Simulation summary

According to r2SCAN+rVV10, Cm2Cu2I [P-6m2] has a ΔE_hull of 0.0 meV atom⁻¹, a cohesive energy of 4.17 eV per atom, an electronic DOS g(E_F) of 0.44 per eV per atom, a bare linear specific-heat coefficient γ_b of 1.25 ×10⁻⁴ k_B/K per atom, a volumetric mass density of 9.98 g/cm^3 and a total magnetization of 0.00 μB per formula unit.

According to r2SCAN+rVV10, melt-quenched amorphous Ge₄₉Te₃₃Se₁₈ (remark: a learned potential made the glass) has a phonon contribution to the entropy at 300 K of 5.26 k_B per atom and a zero point energy E_ZP of 22.7 meV atom⁻¹.

At the PBEsol+DMFT at 600 K with a fixed double counting level, HfVMo [Imma] shows a share of the density of states projected onto magnetic ions at the poorer gap edge in dynamical mean-field theory (0 if there is no gap or a wide band sets it) of 0.00 % and an electronic heat capacity coefficient by DMFT of 9.96 mJ/(mol K²).

At the DFT (r2SCAN) level, CaY₂Ag₃ [P-3m1] shows a ΔE_hull of 17 meV atom⁻¹, a cohesive energy of 3.46 eV per atom, an electronic DOS g(E_F) of 0.60 per eV per atom, a bare linear specific-heat coefficient γ_b of 8.52 mJ/(mol K²) and a volumetric mass density of 6.23 g/cm^3.

At the DFT (r2SCAN) level, Pr₂Zn₅Sn [Cmcm] (remark: 4f levels left out) shows a ΔE_hull of 0.0 meV atom⁻¹, an electronic DOS g(E_F) of 0.41 per eV per atom, a bare linear specific-heat coefficient γ_b of 7.84 mJ/(mol K²), a volumetric mass density of 7.22 g/cm^3 and a spin-orbit-corrected formation energy per atom of -0.509 eV per atom.

At the DFT (r2SCAN) level, BaAg2In2 [I4/mmm] shows a ΔE_hull of 36 meV atom⁻¹, a cohesive energy of 2.87 eV per atom, an electronic DOS g(E_F) of 0.44 per eV per atom, a bare linear specific-heat coefficient γ_b of 5.15 mJ/(mol K²) and a volumetric mass density of 7.08 g/cm^3.

According to r2SCAN+U+rVV10, V(SO₄)₂ [C2/m] has a vibrational entropy S_vib at T = 50 K of 20 J/(mol K), a vibrational entropy S_vib at T = 100 K of 55 J/(mol K), a vibrational entropy S_vib at T = 200 K of 123 J/(mol K), a vibrational entropy S_vib at T = 298 K of 184 J/(mol K), a vibrational entropy S_vib at T = 600 K of 328 J/(mol K) and a vibrational entropy S_vib at T = 1000 K of 453 J/(mol K).

At the DFT (r2SCAN) level, Ti₅CSb₃ [P6₃/mcm] shows a ΔE_hull of 22 meV atom⁻¹, a cohesive energy of 4.96 eV per atom, an electronic DOS g(E_F) of 0.84 per eV per atom, a bare linear specific-heat coefficient γ_b of 17.82 mJ/(mol K²), a volumetric mass density of 6.76 g/cm^3 and a spin-orbit-corrected formation energy per atom of -0.661 eV per atom.

At the DFT (r2SCAN) level, Ga₂O₃ [R3m] shows a directionally averaged linear coefficient of thermal expansion (CTE) at 300 K of 7.065 10⁻⁶/K, an in-plane (⊥ c) coefficient of linear thermal expansion at 300 K of 3.327 10⁻⁶/K, a linear expansion coefficient α_∥c at 300 K of 14.54 10⁻⁶/K, a thermodynamic Grüneisen parameter γ_th at 300 K of 1.501, a C_p at 300 K of 93.70 J/(mol K) and a S(298.15 K) of 87.50 J/(mol K). Experimentally, Ga2O3 (C2/m) has a linear thermal expansion coefficient of 7 10⁻⁶/K, a linear thermal expansion coefficient of 3.65 10⁻⁶/K (295 K, powder X-ray diffraction), a linear thermal expansion coefficient of 3.15 10⁻⁶/K (along c, 300 to 700 K), a heat capacity of 22.433 cal/(mol K) (298 K) and a standard entropy of 84.6 J/(mol K) (298 K).

At the DFT (r2SCAN) level, ZrNbAl [I4/mmm] shows a ΔE_hull of 49 meV atom⁻¹, a cohesive energy of 5.58 eV per atom, an electronic DOS g(E_F) of 0.90 per eV per atom, a bare linear specific-heat coefficient γ_b of 6.33 mJ/(mol K²) and a volumetric mass density of 6.01 g/cm^3.

At the DFT (r2SCAN) level, Zr₃Si [Pnma] shows a ΔE_hull of 69 meV atom⁻¹, a cohesive energy of 5.99 eV per atom, an electronic DOS g(E_F) of 0.83 per eV per atom, a bare linear specific-heat coefficient γ_b of 7.84 mJ/(mol K²) and a volumetric mass density of 5.99 g/cm^3.

At the DFT (r2SCAN) level, ordered Si₀.₈₇₅Ge₀.₁₂₅ [I-42m] shows a lowest ω_opt(Γ) (< 0 if imaginary) of 138.9 1/cm, a directionally averaged linear coefficient of thermal expansion (CTE) at 300 K of 2.880 10⁻⁶/K, a thermodynamic Grüneisen parameter γ_th at 300 K of 0.497, a C_p at 300 K of 20.17 J/(mol K) and a S(298.15 K) of 20.18 J/(mol K).

According to r2SCAN+rVV10, Sn₅O₆ [P2₁/c] has a vibrational entropy S_vib at T = 50 K of 34 J/(mol K), a vibrational entropy S_vib at T = 100 K of 94 J/(mol K), a vibrational entropy S_vib at T = 200 K of 199 J/(mol K), a vibrational entropy S_vib at T = 298 K of 282 J/(mol K), a vibrational entropy S_vib at T = 600 K of 452 J/(mol K) and a vibrational entropy S_vib at T = 1000 K of 586 J/(mol K).

At the DFT (r2SCAN) level, K2Pb(SO4)2 [R-3m] shows an isochoric molar heat capacity at 50 K of 73 J/(mol K), an isochoric molar heat capacity at 100 K of 135 J/(mol K), an isochoric molar heat capacity at 200 K of 191 J/(mol K), an isochoric molar heat capacity at 298 K of 228 J/(mol K), an isochoric molar heat capacity at 600 K of 285 J/(mol K) and an isochoric molar heat capacity at 1000 K of 308 J/(mol K).

According to DFT (r2SCAN), Pd5SbTe [P4/mmm] has a ΔE_hull of 66 meV atom⁻¹, a cohesive energy of 3.94 eV per atom, an electronic DOS g(E_F) of 0.57 per eV per atom, a bare linear specific-heat coefficient γ_b of 9.38 mJ/(mol K²), a volumetric mass density of 10.38 g/cm^3 and a spin-orbit-corrected formation energy per atom of -0.315 eV per atom.

At the DFT (r2SCAN) level, Ba2Mg6Sn3 [P-62m] shows a ΔE_hull of 28 meV atom⁻¹, a cohesive energy of 2.62 eV per atom, an electronic DOS g(E_F) of 0.34 per eV per atom, a bare linear specific-heat coefficient γ_b of 8.7 mJ/(mol K²), a volumetric mass density of 3.94 g/cm^3 and a spin-orbit-corrected formation energy per atom of -0.429 eV per atom.